Simulation summary

HSE predicts that CsCl-type thallium chloride has a calculated smallest valence-to-conduction band separation at the same k-point of 2.73 eV, a calculated electronic band gap E_g with SOC included of 2.22 eV and a calculated smallest same-k valence-to-conduction gap with SOC of 2.56 eV. In the lab, it shows a smallest direct gap of 3.42 eV and a band gap of 3.2 eV (cubic).
HSE gives Rb2NiTiS4 in P-1 a calculated smallest valence-to-conduction band separation at the same k-point of 2.59 eV.
HSE gives Mg2(CH2O2N)(BO3) in Ama2, no. 40 a calculated smallest valence-to-conduction band separation at the same k-point of 6.27 eV.
r²SCAN+U predicts that SrCuMgF6 in C2/c, no. 15 has a calculated smallest valence-to-conduction band separation at the same k-point of 2.84 eV.
HSE predicts that Zn5I2O12 (zinc orthoperiodate) in Pn-3, no. 201 has a calculated smallest valence-to-conduction band separation at the same k-point of 2.69 eV and a calculated electronic band gap E_g with SOC included of 2.70 eV.
HSE gives Sn2IF3 in Cmcm, no. 63 a calculated smallest valence-to-conduction band separation at the same k-point of 3.45 eV, a calculated electronic band gap E_g with SOC included of 3.12 eV and a calculated smallest same-k valence-to-conduction gap with SOC of 3.32 eV.
HSE gives Pb2NpS4 in Pbam, no. 55 a calculated smallest valence-to-conduction band separation at the same k-point of 1.46 eV.
HSE gives Cs2U2ZrSe6 in C2/m, no. 12 a calculated smallest valence-to-conduction band separation at the same k-point of 0.51 eV.
r²SCAN+rVV10 predicts that AgCrO4 in C2/m, no. 12 has a calculated smallest valence-to-conduction band separation at the same k-point of 0.64 eV.
r²SCAN predicts that Sr4HfN4 in P-1, no. 2 has a calculated smallest valence-to-conduction band separation at the same k-point of 1.37 eV and a calculated electronic band gap E_g with SOC included of 1.25 eV.
HSE predicts that CuRu3O12 in R3c, no. 161 has a calculated smallest valence-to-conduction band separation at the same k-point of 0.24 eV.
HSE gives KFe3F9 in Amm2, no. 38 a calculated smallest valence-to-conduction band separation at the same k-point of 1.17 eV.
r²SCAN predicts that ordered Sr0.5Ca0.5TiN2 in P4mm, no. 99 has a calculated smallest valence-to-conduction band separation at the same k-point of 1.17 eV.
HSE predicts that KZn4As3 in R-3m, no. 166 has a calculated smallest valence-to-conduction band separation at the same k-point of 0.68 eV, a calculated electronic band gap E_g with SOC included of 0.57 eV and a calculated smallest same-k valence-to-conduction gap with SOC of 0.57 eV.
optB86b-vdW gives BaBiSe2F in P4/nmm, no. 129 a calculated smallest valence-to-conduction band separation at the same k-point of 0.65 eV.
HSE gives LiRhGeO4 in P4_122, no. 91 a calculated smallest valence-to-conduction band separation at the same k-point of 4.18 eV, a theoretical density of 5.70 g cm⁻³ and a decomposition energy (negative if stable) of -87 meV/atom. Measurements on LiRhGeO4 (spinel) find a density of 5.55 g/cm³ (X-ray density).
B3LYP gives Sr2CdGe2OS6 in P-421m (on the r2SCAN structure) a calculated smallest valence-to-conduction band separation at the same k-point of 3.93 eV. As measured, Sr2CdGe2OS6 (P-421m) has a band gap of 3.62 eV (optical).
HSE predicts that K2IrBr4F2 in C2/m has a calculated smallest valence-to-conduction band separation at the same k-point of 1.49 eV.
HSE predicts that GdTa6Cl18 in R-3 has a calculated smallest valence-to-conduction band separation at the same k-point of 1.84 eV and a calculated electronic band gap E_g with SOC included of 0.63 eV.
HSE gives La2Tc3O9 in P-3c1, no. 165 a calculated smallest valence-to-conduction band separation at the same k-point of 2.78 eV, a theoretical density of 6.64 g cm⁻³ and a decomposition energy (negative if stable) of 30 meV/atom.
HSE predicts that CsCrSnF6 in Cm, no. 8 has a calculated smallest valence-to-conduction band separation at the same k-point of 5.02 eV and a calculated electronic band gap E_g with SOC included of 4.94 eV.
r²SCAN predicts that TmAgSe2 in P2_12_12_1, no. 19 (remark: 4f levels left out) has a calculated smallest valence-to-conduction band separation at the same k-point of 1.61 eV.
GW (G₀W₀@r²SCAN) gives Sb2Te3 (antimony telluride) in C2/m, no. 12 a calculated smallest valence-to-conduction band separation at the same k-point of 0.62 eV, a spectral weight of the quasiparticle peak at the VBM of 0.74, a quasi-particle pole strength at the conduction band bottom of 0.76, a calculated electronic band gap E_g with SOC included of 0.43 eV and a calculated smallest same-k valence-to-conduction gap with SOC of 0.50 eV. Experiment gives Sb2Te3 (phase not stated) a band gap of 0.3 eV (approximate value, p-type).
HSE06+D3 predicts that Ag2MgSiS4 in I-42m, no. 121 has a calculated smallest valence-to-conduction band separation at the same k-point of 2.85 eV, a theoretical density of 3.94 g cm⁻³ and a decomposition energy (negative if stable) of 42 meV/atom.